DFT results

Crystal, Space group, Case, Method, Calculated band gap [eV], lab value
ZrTi₃Co₂Ni₂Ge₄, "Pm, no. 6", at 1.5 GPa, DFT-HSE06, 0.0, -
Sc₅Se₄S (010) surface, "Immm, no. 71", t_film = 8.0 Å, HSE12s, 0.0, -
CsCu₄S₃, "P4/mmm, no. 123", -, DFT-r2SCAN, 0.0, -
VO, P4/nmm, "(100) surface, 7.0 Å film", PBEsol+DMFT, 0.0, -
Fe₂Sn(PO₄)₃, "R3̄c, no. 167", -, r²SCAN+U, 0.5, -
Sr₈Zr₇VO₂₄, "P1̄, no. 2", -, r²SCAN0, 4.4, -
BeCdSe₂, "Cm, no. 8", -1.5% isotropic strain within the (010) plane, DFT-PBEsol, 1.7, -
ZrTiCo₂, "Fm3̄m, no. 225", -, DFT-r2SCAN, 0.0, -
Sr₂B₆O₁₁, "P2/c, no. 13", -, DFT-HSE06, 6.8, -
tetragonal TiRh, -, -, DFT-PBEsol, 0.0, "TiRh (phase not stated): band gap = 0 eV (a metal, no gap)"
WSe₂, "P6̄m2, no. 187", at 8 GPa, evGW@r²SCAN, 1.5, "WSe2 (P-6m2): optical gap = 1.66 eV (film, 1 layer, 300 K, micro-photoluminescence)"
C₂₂H₁₄Cl₂O, "Pc, no. 7", -, r²SCAN+rVV10, 2.0, -
ZrNi₂P₂, "I4/mmm, no. 139", -0.5% isotropic strain within the (100) plane, DFT-HSE06, 0.0, -
CsMnIn₂Cl₅, "I4/mcm, no. 140", -, DFT-HSE06, 3.3, -
V₂MoO₈, "Cmm2, no. 35", -, DFT-r2SCAN, 1.1, -
Ba2AgAuSb2, Pc, "+1% uniaxial strain along [100], other dimensions held", HISS, 0.5, -